DFT results

Hf2(CN2)N2 [P-3m1]
functional: r2SCAN
ε∞: 5.95
lowest optical phonon frequency at Γ: 116 cm^-1
highest zone-centre vibrational frequency including the LO shift: 2238 cm^-1
average frequency ω_avg of the polar lattice vibrations: 212 cm^-1

Ba2NiPtO6 [P-3m1]
functional: r²SCAN+U
net magnetization: 0.00 μB per atom

Pd4Sn [I4/m], (121) surface
functional: RPBE
oxygen adsorption energy calculated with the RPBE functional: 1.66 eV
E_ads of OH (RPBE): 0.75 eV
RPBE-calculated ΔE_ads(O) − ΔE_ads(OH): 0.90 eV

K2CuP [Cmcm]
functional: r²SCAN+rVV10
E_f: -0.43 eV atom⁻¹

TaHfC2 [#164]
functional: PBEsol
V/N: 12.2 Å³/atom

Li3PO4 [#31], on the lattice of Li3VO4
functional: r2SCAN
lowest optical-branch frequency at the BZ center (negative for an imaginary mode): 154.5 cm^-1
mean high-frequency relative permittivity: 2.387
mean long-wavelength refractive index: 1.545
measured: unstrained Li3PO4 (Pmn21): refractive index 1.55 (at 589 nm, least principal value, optical mineralogy)

TbCuSi [P63/mmc]
functional: r2SCAN
remark: 4f moments left out
net magnetization: 0.00 μB per atom
measured: TbCuSi (AlB2 type, P6/mmm): saturation moment per atom 2.43 μB

Ni3Ge [#221], on the lattice of Ni3Sn
functional: PBEsol
⟨vF⟩: 1.276 10⁵ m/s
largest local magnetic moment (spin contribution): 0.000 μ_B

GdNH2F2 [#11]
functional: r²SCAN+rVV10
V/N: 9.9 Å³/atom

Al3HfB8 [#191]
functional: PBEsol
incompressibility: 210 GPa

SnGa2Li [#225]
functional: LDA
remark: doubtful: it includes the strain energy of another functional's geometry
E_f: -0.07 eV atom⁻¹

PtCaAs [#109]
functional: PBEsol
thermal pressure coefficient at 300 K (PBEsol): 3.02 MPa/K

CuFe3TiS4 [P-43m]
functional: r2SCAN
V/N: 17.6 Å³/atom

Zn3Mn [#194]
functional: r2SCAN
E_f: -0.10 eV atom⁻¹

ReO2Cl2 [#12]
functional: r²SCAN+rVV10
E_f: -1.30 eV atom⁻¹

BaTl4SI4 [#87]
functional: HSE06
theoretical electronic band gap: 2.80 eV

Cs2Se [#123]
functional: rev-vdW-DF2
density: 3.89 g/cm3
formation energy with respect to competing phases: 69 meV atom⁻¹
measured: Cs2Se (phase not stated): density 4.39 g/cm³ (pycnometric)

cubic Laves phase Os2Pr
functional: r2SCAN
E_f: -0.04 eV atom⁻¹

MnSrOF4 [#74]
functional: r²SCAN+U
V/N: 13.1 Å³/atom

Sc2MgS4 [#227], started as Fd-3m
functional: PBEsol
static dielectric constant ε0: 15.7

CdAuCs [#44]
functional: r²SCANh
density: 7.41 g/cm3

AlAg2Mg [#225]
functional: PET-OMAD-S (machine-learned potential)
incompressibility: 85 GPa

Cu, -0.8% biaxial strain in the (001) plane
functional: EAM (force field)
V/N: 11.8 Å³/atom
measured: unstrained Cu (Fm-3m): volume 11.49 Å³/atom (180 K, diffraction)

Zr4Os5Si3 [Amm2]
functional: PBE
net magnetization: 0.00 μB per atom